DFT results

C2 Mo1 Ta2 V1 (P3m1) | MACE-MPA-0 (machine-learned potential) | formation energy -0.46 eV/atom
Co (Cmcm) | GGA-PBE | density of states within about 0.4 eV of the Fermi level 0.985 states/eV per atom | spin polarisation near the Fermi level -59.77 % | largest spin moment on one atom 1.620 μB | Drude plasma energy (mean over directions) 6.322 eV | resistivity times mean free path, ρλ (mean over directions) 6.154 10⁻¹⁶ Ω m² [lab value: Co (P63/mmc): ordered moment = 1.71 μB (powder, for Co), plasma energy = 3.97 eV (Drude fit by eye to infrared optical constants), product of resistivity and mean free path = 12.2 10⁻¹⁶ Ω m² (film, by Fuchs' model, Fuchs-Sondheimer fit of resistivity against thickness)]
ordered CaTe0.5Se0.5 (P4/mmm) | GW (G0W0 from PBE) | computed band gap 2.97 eV
MoTaNbC3 (I4mm) | r²SCAN | density of states within about 0.2 eV of the Fermi level 0.364 states/eV per atom
Be1 S2 Zn1 (P-4m2) | SCAN | electron effective mass 0.40 m_e
rhombohedral GaF3, without spin polarization | r²SCAN+U | density 4.57 g/cm³ [lab value: GaF3 (trigonal, R-3c): density = 4.47 g/cm³ (heated in F2 at 630 C)]
ordered Zn0.5Cd0.5Te (P-4m2) | r²SCAN0 (remark: doubtful: it includes the strain energy of another functional's geometry) | energy of mixing from CdTe and ZnTe in the F-43m structure 10.97 meV/atom
Hf1 S5 Se1 Sn2 (Cm), ultrathin sheet, 2 layers thick | PBE+D3(BJ) | cleavage energy 0.34 J/m2
Co2 Fe2 Li1 P12 (C2/m) | a learned potential, Reuss's bound at 300 K, on a structure that the potential relaxed and DFT didn't | Reuss bulk modulus at 300 K by a learned potential 146.9 GPa
Ti2AlC MAX phase | WC | volume 13.7 Å³/atom
Cs2NaVCl6 (Fm-3m) | r²SCAN | computed band gap 0.00 eV [lab value: band gap = 2.64 eV (optical absorption)]
Cs2 Gd1 I6 Rb1 (R3) | GGA-PBE | density 3.67 g/cm³ | energy above competing phases 14 meV/atom | cohesive energy 2.90 eV/atom